{"formula": "scandium magnesium nitride Sc6Mg2N", "sg": "Fm-3m, no. 225", "xc": "DFT-r2SCAN", "atomic volume [Å³ per atom]": 21.2}
{"formula": "zirconium nickel phosphide ZrNiP", "sg": "P63/mmc, no. 194", "xc": "DFT-r2SCAN", "atomic volume [Å³ per atom]": 14.7}
{"formula": "cesium cerium tantalum oxide CsCeTa2O7", "sg": "P4/mmm, no. 123", "xc": "r2SCAN+U", "atomic volume [Å³ per atom]": 15.7}
{"formula": "CB4Cl6O", "sg": "R3m, no. 160", "xc": "rVV10", "atomic volume [Å³ per atom]": 20.8, "experiment": "volume = 22.69 Å³/atom (292 K, diffraction)"}
{"formula": "AsAt3", "sg": "R-3, no. 148", "xc": "r2SCAN+D3(BJ)", "atomic volume [Å³ per atom]": 40.1}
{"formula": "La2AsSe", "sg": "P4/mmm", "xc": "DFT (LDA)", "atomic volume [Å³ per atom]": 27.3}
{"formula": "CrFeNi2 intermetallic", "sg": "I4/mmm, no. 139", "xc": "DFT-r2SCAN", "atomic volume [Å³ per atom]": 11.4}
{"formula": "lanthanum niobium carbide La2Nb2C3", "sg": "C2/m, no. 12", "xc": "DFT-PBEsol", "atomic volume [Å³ per atom]": 17.1}
{"formula": "ZnAl2SnO6", "sg": "Cm", "case": "no spin", "xc": "r2SCAN+rVV10", "atomic volume [Å³ per atom]": 10.2}
{"formula": "Y6TeSe5", "sg": "C2/m, no. 12", "xc": "r2SCAN+rVV10", "atomic volume [Å³ per atom]": 24.6}
{"formula": "vanadium ruthenium silicide VRu2Si", "sg": "Fm-3m, no. 225", "case": "at 7.5 GPa", "xc": "r2SCAN+rVV10", "remark": "not the ground state", "atomic volume [Å³ per atom]": 12.5}
{"formula": "Th7Pb intermetallic", "sg": "Fm-3m, no. 225", "xc": "DFT-r2SCAN", "atomic volume [Å³ per atom]": 31.2}
{"formula": "rhombohedral tungsten(IV) sulfide", "case": "+2.4% biaxial strain in the (0001) plane", "xc": "PET-MAD-S 1.6+D3(BJ) (machine-learned potential)", "atomic volume [Å³ per atom]": 18.6, "experiment": "unstrained WS2 (R3m): volume = 17.74 Å³/atom (diffraction)"}
{"formula": "Ge3Se4", "sg": "C2/m, no. 12", "xc": "r2SCAN+rVV10", "atomic volume [Å³ per atom]": 22.6}
{"formula": "LiSc3O3N", "sg": "Pm-3m, no. 221", "xc": "DFT-r2SCAN", "atomic volume [Å³ per atom]": 10.5}
{"formula": "Na3Zn2AuO6", "sg": "C2/m", "xc": "DFT-r2SCAN", "atomic volume [Å³ per atom]": 11.0}
{"formula": "Mn2Pd3Ni3 intermetallic", "sg": "Pmmm, no. 47", "xc": "DFT-PBEsol", "atomic volume [Å³ per atom]": 12.6}
{"formula": "BaYB2O6", "sg": "R-3, no. 148", "xc": "DFT-PBEsol", "atomic volume [Å³ per atom]": 14.1}
{"formula": "cesium ruthenium fluoride Cs6RuF12", "sg": "R-3, no. 148", "xc": "DFT-r2SCAN", "atomic volume [Å³ per atom]": 28.5}
{"formula": "Sc2SiTe", "sg": "R-3m, no. 166", "xc": "HSE03+SOC", "atomic volume [Å³ per atom]": 23.0}
{"formula": "Sn3GeTe4", "sg": "Pm", "xc": "r2SCAN+rVV10", "atomic volume [Å³ per atom]": 30.8}
{"formula": "gallium chromium tantalum oxide GaCrTaO6", "sg": "P42nm, no. 102", "xc": "r2SCAN+U", "atomic volume [Å³ per atom]": 10.4}
{"formula": "zirconium chromium gallium carbide ZrCrGaC", "sg": "P3m1, no. 156", "xc": "DFT-HSE06", "atomic volume [Å³ per atom]": 14.7}
{"formula": "In3AlBi4 intermetallic", "sg": "R3m, no. 160", "xc": "HISS", "atomic volume [Å³ per atom]": 36.0}
{"formula": "layered perovskite Ca3Ti2O7", "xc": "r2SCAN+rVV10", "atomic volume [Å³ per atom]": 11.8}
{"formula": "BaSn intermetallic", "sg": "Cmcm, no. 63", "xc": "DFT-PBEsol", "atomic volume [Å³ per atom]": 38.1, "experiment": "volume = 38.53 Å³/atom (diffraction)"}
{"formula": "MnPd3Ag4 intermetallic", "sg": "Immm, no. 71", "case": "no spin", "xc": "DFT-PBEsol", "atomic volume [Å³ per atom]": 15.1}
{"formula": "Y2CoSn3 intermetallic", "sg": "Cm, no. 8", "xc": "r2SCAN+rVV10", "atomic volume [Å³ per atom]": 22.9}
{"formula": "KAg2CuCl6", "sg": "P1", "xc": "r2SCAN+U+rVV10", "atomic volume [Å³ per atom]": 24.1}
{"formula": "barium lead aluminum oxide BaPbAl4O8", "sg": "Imm2, no. 44", "xc": "DFT-r2SCAN", "atomic volume [Å³ per atom]": 14.0}
{"formula": "gadolinium iridium boride GdIr2B2", "sg": "Fddd, no. 70", "xc": "DFT-r2SCAN", "atomic volume [Å³ per atom]": 14.7, "experiment": "volume = 14.56 Å³/atom (diffraction)"}
{"formula": "MnTi2O6", "sg": "P21/c", "xc": "DFT-r2SCAN", "atomic volume [Å³ per atom]": 10.0}